compound & method & unit cell volume \\
\hline
RhSn2 (C16, I4/mcm, 12 atoms per cell, phase stable above 500 C) & experiment & 232.4 Å³, or 19.37 Å³ per atom \\
Ag5C6O11N3H8S2 (C2/m, 140 atoms per cell, 295 K, diffraction) & experiment & 1592 Å³, or 11.37 Å³ per atom \\
Nd4Au2O9 (Pbcn, 60 atoms per cell, diffraction) & experiment & 881.2 Å³, or 14.69 Å³ per atom \\
U2N2Sb ((Na,Bi)2O2Cl type, I4/mmm, 10 atoms per cell) & experiment & 187 Å³, or 18.70 Å³ per atom \\
CdH4C4S4N6 (C2/c, 76 atoms per cell, 293 K, diffraction) & experiment & 1057 Å³, or 13.90 Å³ per atom \\
TmSb (Fm-3m, 8 atoms per cell, diffraction) & experiment & 237.2 Å³, or 29.65 Å³ per atom \\
Yb3H8 (P-31m, Z = 3, diffraction) & experiment & 313.4 Å³, or 9.50 Å³ per atom \\
CuBC4N4 (P-43m, Z = 1, X-ray diffraction) & experiment & 160.2 Å³, or 16.02 Å³ per atom \\
NbCoSb (half-Heusler, F-43m, 12 atoms per cell, polycrystal, hot pressed at 900 C, trace Nb3Sb, X-ray diffraction) & experiment & 205.5 Å³, or 17.12 Å³ per atom \\
CoH8C3N2O6 (P212121, Z = 4, 110 K, diffraction) & experiment & 802.4 Å³, or 10.03 Å³ per atom \\
Sc2Te3 (Fddd, Z = 16, 298 K, diffraction) & experiment & 2353 Å³, or 29.41 Å³ per atom \\
SrO (Fm-3m, 8 atoms per cell, diffraction) & experiment & 133 Å³, or 16.62 Å³ per atom \\